[PBEsol+D3(BJ)] cubic aluminum nitride (F-43m, no. 216), -1% uniaxial strain along [111]: volume = 10.3 Å³ per atom [measured: unstrained AlN (P63mc): volume 10.43 Å³/atom (diffraction)]
[r2SCAN+rVV10] BiXeF9 (P-1, no. 2): bulk modulus = 19 GPa
[r2SCAN meta-GGA] Mg2B25 (P-4n2, no. 118): elastic constant (C11) = 491 GPa, elastic constant (C12) = 78.5 GPa, elastic constant (C13) = 49.2 GPa, elastic constant (C33) = 501 GPa, elastic constant (C44) = 174 GPa, elastic constant (C66) = 204 GPa
[DFT-LDA] HfAgPtZn (I-4m2): volume = 16.0 Å³ per atom
[r2SCAN+rVV10] Pd3InSb8 (R-3): bulk modulus = 85 GPa
[r2SCAN+rVV10] Cmcm Y3Ge4(001) on Pm-3m BaNbO3(100): work of separation = 1.87 J/m², shortest distance across = 2.36 Å, contact potential = 0.470 eV
[r2SCAN+rVV10 with HSE06 band edges] Si(111) (Fd-3m) covered by NbO2(101) (I41/a): valence offset (film less substrate) = -0.57 eV, conduction offset (film less substrate) = -0.17 eV
[WC] Ag2ScInS4 (I-4) (remark: doubtful: it includes the strain energy of another functional's geometry): energy of mixing from AgInS2 and AgScS2 in the I-42d structure = 7.460 meV/atom
[r2SCAN meta-GGA] tantalum pentoxide (C2, no. 5): calculated non-polar reference's band gap = 2.29 eV
[r2SCAN with HSE06 band edges] crystalline CuW in contact with a-HfSiO4, with 7 O/nm² at the interface (remark: a learned potential made the glass; doubtful): hole barrier = 3.498 eV
[r2SCAN meta-GGA] Ag3BeF5 (I4/mcm, no. 140): field gradient Vzz (Be) = -0.056 ×10²¹ V/m², field gradient's asymmetry (Be) = 0.00, quadrupole coupling size (Be) = 0.071 MHz, highest NQR line (Be) = 0.036 MHz
[r2SCAN+rVV10] PdAuTe4 (P2/m, no. 10): energy of formation = -0.21 eV per atom
[DFT (PBEsol)] MgZnS2 (Pm, no. 6): energy relative to the Cm order = 3.470 meV/atom
[r2SCAN, with independent particles] V3Cr3Si2 (R32, no. 155): film's extinction coefficient k at 193 nm = 2.20, film's refractive index n at 193 nm = 1.58
[HSE06 hybrid DFT] C12H21NO (P-1): calculated band gap = 6.83 eV
[r2SCAN+U] Magnéli phase V9O17: mean Bader charge (V) = 2.16 e, mean Bader charge (O) = -1.14 e
[r2SCAN meta-GGA] La4PtAg2In (R-3m): interband ε2 (0.5 eV) = 51, interband ε2 (0.75 eV) = 41, interband ε2 (1 eV) = 38, interband ε2 (1.25 eV) = 26, interband ε2 (1.5 eV) = 18, interband ε2 (2 eV) = 17
[DFT (PBEsol)] Co2BeAl (Fm-3m, no. 225), (210) face, no spin: work function = 4.55 eV
[r2SCAN meta-GGA] PNS (P32, no. 145): lowest optical phonon at the zone centre (negative if imaginary) = 87.41 cm⁻¹, mean electronic relative permittivity = 5.578, long-wavelength refractive index (mean over directions) = 2.362, birefringence (extraordinary less ordinary index) = 0.019
[r2SCAN meta-GGA] Na4MnSn3S8 (R-3m, no. 166): states at the Fermi level = 0.28 per eV per atom
[GFN1-xTB (tight binding)] Pd7Cd (Fm-3m): shear modulus (Hill average) = 16.27 GPa, Young's modulus (Hill average) = 46.76 GPa, elastic constant C11 = 136.8 GPa, elastic constant C12 = 117.2 GPa, elastic constant C44 = 22.85 GPa, Poisson's ratio (Hill average) = 0.437
[r2SCAN meta-GGA] Ho2CuGe4O12 (P-1, no. 2), at 600 K: median free path (heat carriers) = 13 nm, median speed (heat carriers) = 2.6 km/s, median lifetime (heat carriers) = 4.4 ps
[DFT (PBEsol)] SrAuAg (P-6m2, no. 187): energy of formation = -0.48 eV per atom
[r2SCAN+rVV10] HfSe3/PtS2 van der Waals heterostructure: binding energy = 16.1 meV/Å², spacing = 3.42 Å, interface dipole = -0.135 eV